Mg<sub>4</sub>CuGa (#97), +3% (100) biaxial strain by optB86b-vdW -> mean atomic volume 19 Å³/atom
W<sub>5</sub>Al<sub>2</sub>C<sub>3</sub> (#166), -1.5% (11-20) biaxial strain by PET-MAD-S 1.6 (machine-learned potential) -> mean atomic volume 13 Å³/atom
K2Al2O(OH)6 (Aea2) by r²SCAN -> mean atomic volume 11 Å³/atom
orthorhombic CsCu<sub>5</sub>S<sub>3</sub> by r²SCAN -> mean atomic volume 19 Å³/atom [lab value: volume = 18.95 Å³/atom (diffraction)]